| composition | unit-cell volume, lab-measured |
|---|---|
| YbZnSn (P63mc, Z = 2, X-ray diffraction) | 139.8 Å³, or 23.31 Å³ per atom |
| NiSi2 (C1 (CaF2 type), Fm-3m, 12 atoms per cell) | 158.3 Å³, or 13.20 Å³ per atom |
| GdC4O7N3H6 (P3221, 63 atoms per cell, 293 K, diffraction) | 631.6 Å³, or 10.03 Å³ per atom |
| FePH4NO4F (Pna21, 96 atoms per cell, diffraction) | 894.2 Å³, or 9.31 Å³ per atom |
| AlVFe2 (Fm-3m, 16 atoms per cell) | 191.2 Å³, or 11.95 Å³ per atom |
| Li4Pr3Ge4 (Immm, 22 atoms per cell, 200 K, diffraction) | 448 Å³, or 20.36 Å³ per atom |
| Nb3Ge (A15, Pm-3n, Z = 2, neutron irradiated to 3.4e19 n/cm2, disordered, X-ray diffraction) | 138.5 Å³, or 17.31 Å³ per atom |
| TaS2 (hR6, R3m, hexagonal axes, Z = 6, hexagonal cell) | 345.3 Å³, or 19.18 Å³ per atom |
| Eu4C2N4F5 (P-421c, 120 atoms per cell, 294 K, diffraction) | 1679 Å³, or 13.99 Å³ per atom |
| Ce2Mn3Cu9As7 (P-6, Z = 1, 173 K, diffraction) | 340.3 Å³, or 16.21 Å³ per atom |
| LuVO4 (zircon, I41/amd, 24 atoms per cell, 298 K, powder XRD Rietveld) | 307.3 Å³, or 12.80 Å³ per atom |
| Ca(FeSb3)4 (Im-3, Z = 2, powder X-ray diffraction) | 767.6 Å³, or 22.58 Å³ per atom |
| Ba2CaP4H6O16 (P21/c, 58 atoms per cell, 293 K, diffraction) | 680.7 Å³, or 11.74 Å³ per atom |
| MgGeO3 (Pbca, 80 atoms per cell, 298 K, X-ray powder diffraction) | 900.5 Å³, or 11.26 Å³ per atom |
| BiF5 (I4/m, Z = 2, diffraction) | 183.2 Å³, or 15.26 Å³ per atom |
| MnZrF6 (cubic, ordered ReO3 type, Fm-3m, 32 atoms per cell, X-ray powder diffraction) | 543.7 Å³, or 16.99 Å³ per atom |
| H2C2O (P-1, Z = 4, 226 K, diffraction) | 215.3 Å³, or 10.77 Å³ per atom |
| IrAs3 (Im-3, Z = 8) | 607.1 Å³, or 18.97 Å³ per atom |
| Mn3Ga (Al3Ti type, I4/mmm, 8 atoms per cell, powder, 300 K, XRD Rietveld refinement) | 108.5 Å³, or 13.56 Å³ per atom |
| KYbF4 (P32, 108 atoms per cell, 293 K, diffraction) | 1620 Å³, or 15.00 Å³ per atom |
| TaSbRu (F-43m, 12 atoms per cell, experimental value quoted from Evers et al.) | 230.9 Å³, or 19.24 Å³ per atom |
| CeB2Rh3 (P6/mmm, 6 atoms per cell, diffraction) | 80.79 Å³, or 13.46 Å³ per atom |
| Ce2Ga12Cu (P4/nbm, 30 atoms per cell, 90 K, diffraction) | 569.2 Å³, or 18.97 Å³ per atom |